Computed values

Crystal, Space group, Case, Theory, Remark, Result, experiment
BaFePu2N4, "Cmcm, No. 63", -, HSE06, -, calculated band gap E_g 0.00 eV, -
CaFe3O(PO4)3, "P21/m, No. 11", "neutral missing P atom (v(P)), site 2e at 0.68 0.25 0.11, P-rich", r²SCAN+U, -, E_f 11.98 eV, -
Ni2InS3, Pc, -, HSE06, -, calculated band gap E_g 0.08 eV, -
TlPbInF6, "Imma, No. 74", -, r2SCAN, -, formation energy relative to the convex hull 69 meV per atom; cohesive energy 3.89 eV per atom; density ρ 6.43 g/cm^3; formation enthalpy with spin-orbit coupling -2.426 eV per atom, -
gallium monosulfide, "R3m, No. 160", -, r²SCAN+rVV10, -, atomic volume 21.5 Å3/atom, GaS (P63/mmc): volume 21.57 Å³/atom (diffraction)
europous carbonate, "Pnma, No. 62", at 300 K, r2SCAN, -, frequency at 50% cumulative lattice thermal conductivity 48 cm⁻¹, -
β-Al0.5In0.25Ga1.25O3/β-Al0.5Ga1.5O3 interface on β-Al0.5Ga1.5O3(001), -, -, a dielectric-dependent hybrid + spin-orbit coupling, this method failed a lab check: barrier for holes, E_v(β-Al0.5In0.25Ga1.25O3) - E_v(β-Al0.5Ga1.5O3) 0.067 eV, -
SrCl2·2H2O, C2/c, -, r²SCAN+rVV10, -, exfoliation energy 35.9 meV/Å^2; layer exfoliation energy (ΔE_exf) 84 meV per atom; monolayer ionization energy 6.89 eV; monolayer electron affinity χ 1.48 eV; layer thickness between outermost atomic planes 4.25 Å, -
EuFe2Al8, "Pbam, No. 55", -, r2SCAN, -, G 70.4 GPa; Young's modulus E 168 GPa; ν 0.19; density ρ 4.41 g/cm^3; bulk modulus B 91.3 GPa; universal anisotropy 0.07, -
FeNi2O4, "Fd-3m, No. 227", "Mg-on-Ni substitution (Mg(Ni)), 25% Mg", r2SCAN, doubtful: two programs disagree under PBEsol, unit cell dimension a 8.241 Å; relative change in volume per atom 0.168 %, -
Y3Cu4P4O2, I4/mmm, -, r2SCAN, -, density of states at the Fermi level 0.17 per eV per atom, -
YbGa2, "P63/mmc, No. 194", -, r2SCAN, -, reflectivity (450 nm) 63 %; reflectivity (550 nm) 65 %; reflectivity (633 nm) 59 %; reflectivity (650 nm) 57 %, -
TRHSe, "C2/c, No. 15", negative charge carriers (e⁻), HSE06 + spin-orbit coupling, -, Seebeck coefficient at 600 K and a carrier concentration of 1e+18 cm⁻³ -502 uV/K; Seebeck coefficient at 600 K and a carrier concentration of 1e+19 cm⁻³ -306 uV/K; Seebeck coefficient at 600 K and a carrier concentration of 1e+20 cm⁻³ -130 uV/K, -
Sr3Au2Ge2, "C2/m, No. 12", "(001) surface plane, 7.2 Å film", optPBE-vdW, -, WF 3.08 eV, -
La5Pt2O12, C2/m, -, r2SCAN, -, density of states at the Fermi energy including spin-orbit interaction 0.42 per eV per atom; cohesive energy E_c including the spin-orbit interaction 6.08 eV per atom, -
CaMg2Pd9, "P4/mmm, No. 123", -, r2SCAN, -, ε_2^inter(0.5 eV) 65; ε_2^inter(0.75 eV) 43; ε_2^inter(1 eV) 32; ε_2^inter(1.25 eV) 25; ε_2^inter(1.5 eV) 19; ε_2^inter(2 eV) 16, -
YAgSe2, P212121, -, r2SCAN, -, phonon contribution to the Helmholtz free energy (T = 50 K) 21 meV per atom; phonon contribution to the Helmholtz free energy (T = 100 K) 14 meV per atom; phonon contribution to the Helmholtz free energy (T = 200 K) -13 meV per atom; phonon contribution to the Helmholtz free energy (T = 298 K) -52 meV per atom; phonon contribution to the Helmholtz free energy (T = 600 K) -216 meV per atom; phonon contribution to the Helmholtz free energy (T = 1000 K) -492 meV per atom, -
PbCd2Se2S, "Cm, No. 8", -, r2SCAN, -, ΔH_f -0.65 eV per atom, -
InSe3, "P1, No. 1", -, r²SCAN+rVV10, -, "Pugh's ratio B/G 2.71; longitudinal sound velocity v_L 2.39 km/s; shear sound velocity 1.19 km/s; average speed of sound 1.33 km/s; characteristic Debye temperature Θ 130 K; κ_L,min 0.29 W/m·K", -
NaAl(AsO4)F, C2/c, at 300 K, r2SCAN, -, median free path ℓ of the phonons that carry heat 23 nm; thermal-conductivity-weighted median phonon group velocity 3.5 km/s; median heat-carrier lifetime 5.4 ps, -
Ba4Rh3ZrO12, "R-3m, No. 166", -, r2SCAN, -, mean Bader charge on barium atoms 1.62 e; mean Bader charge on rhodium atoms 1.54 e; mean Bader charge on zirconium atoms 2.60 e; mean Bader charge on oxygen atoms -1.14 e, -
FePtAl, Cmcm, -, r²SCAN + spin-orbit coupling, -, magnetocrystalline anisotropy energy per unit volume 3.25 MJ/m³; magneto-crystalline anisotropy energy E_MCA 0.83 meV per magnetic atom; anisotropy field B_a 10 T; magnetic hardness parameter 2.48; upper limit of the energy product 132 kJ/m³; magnetization due to electron spin 0.81 T, -
IrSi2, "Fm-3m, No. 225", -, r2SCAN, -, density ρ 9.02 g/cm^3; decomposition energy (negative if stable) 58 meV per atom; cohesive energy 6.01 eV per atom; DOS at the Fermi level 0.31 per eV per atom, -
CaMg6In4, "P-6m2, No. 187", -, r2SCAN, -, density of states at the Fermi level 0.31 per eV per atom, -
monoclinic lanthanum(III) phosphate, -, -, r2SCAN, -, 5d orbital population per La atom (occupied states) 1.0; occupied La 5d band center relative to the valence band maximum -3.15 eV; 4f orbital population per La atom (occupied states) 0.2; occupied La 4f band center relative to the valence band maximum -1.99 eV; 3p orbital population per P atom (occupied states) 1.0; occupied P 3p band center relative to the valence band maximum -4.80 eV, -
Rb2Si4O9, "P63/m, No. 176", -, r2SCAN, -, calculated minimum vertical gap between the valence and conduction bands 5.94 eV, -
Li2LaPrO2Se2, "P4mm, No. 99", -, r2SCAN, -, conduction-band effective mass parallel to the ab plane 0.40 m₀; electron effective mass along c 1.5 m₀, -
potassium strontium orthophosphate, "Pnma, No. 62", -, r2SCAN, -, net magnetic moment μ 0.00 μ_B/atom, -
BSiPN4, R3, -, N12, -, atomic volume 11.4 Å3/atom, -
gallium(III) phosphate, "I41, No. 80", -, r2SCAN, -, bulk modulus K 30 GPa, -
MgC2, P6/mmm, on the lattice of MgB2, LDA, -, DOS within ~0.2 eV of E_F 0.432 states/eV per atom; Fermi-surface average of v_F 7.416 10⁵ m/s, -
1L GaSe contacted by Re(0001), -, -, r²SCAN+rVV10, -, rigid work of separation 1.048 J/m^2; out-of-plane spacing between the 2D layer and the electrode 2.497 Å; contact work function 5.038 eV, -